Values from experiment

Experiments find that Tb3InN (cubic, Pm-3m, Z = 1) has a unit cell volume of 111.5 Å³.
Experiments find that Ba2MnS3 (Pnma, Z = 4, 293 K, diffraction) has a unit cell volume of 663.8 Å³.
Experiments find that CuGaS2 (chalcopyrite, I-42d, 16 atoms per cell, single crystal, X-ray diffraction) has a unit cell volume of 300.2 Å³.
Experiment gives Hg5Br2O4 (Ibam, Z = 4, diffraction) a unit cell volume of 850.1 Å³.
Experiment gives CdTe (zinc-blende, F-43m, 8 atoms per cell) a unit cell volume of 272.9 Å³.
Experiment gives NaV2O5 (Pmmn, 16 atoms per cell, 295 K, diffraction) a unit cell volume of 196 Å³.
Experiments find that C5O5N6 (P212121, 64 atoms per cell, 293 K, diffraction) has a unit cell volume of 844.2 Å³.
Experiment gives Ni2In3 (δ', D5_13, P-3m1, 5 atoms per cell) a unit cell volume of 88.46 Å³.
Experiments find that KH2AlF6(H2O)2 (Pa-3, Z = 4) has a unit cell volume of 646.4 Å³.
Experiments find that LaCuO3 (trigonal, R-3c, hexagonal axes, 30 atoms per cell) has a unit cell volume of 346.1 Å³.
Experiments find that Cs2PbCl6 (K2PtCl6 type (J1_1), Fm-3m, Z = 4) has a unit cell volume of 1138 Å³.
Experiment gives CeRu2Si2 (body-centred tetragonal ThCr2Si2 type, I4/mmm, Z = 2, diffraction) a unit cell volume of 172.6 Å³.
Experiments find that ErFe2B2 (I4/mmm, Z = 2, diffraction) has a unit cell volume of 116 Å³.
Experiment gives FeS (P-62c, 24 atoms per cell) a unit cell volume of 360.9 Å³.
Experiments find that K3Li2Nb5O15 (tungsten bronze, P4bm, Z = 2, single crystal, Nb-rich crystal) has a unit cell volume of 620.3 Å³.
Experiment gives C12H14CoN4O6 (P-1, Z = 1, 298 K, diffraction) a unit cell volume of 366.6 Å³.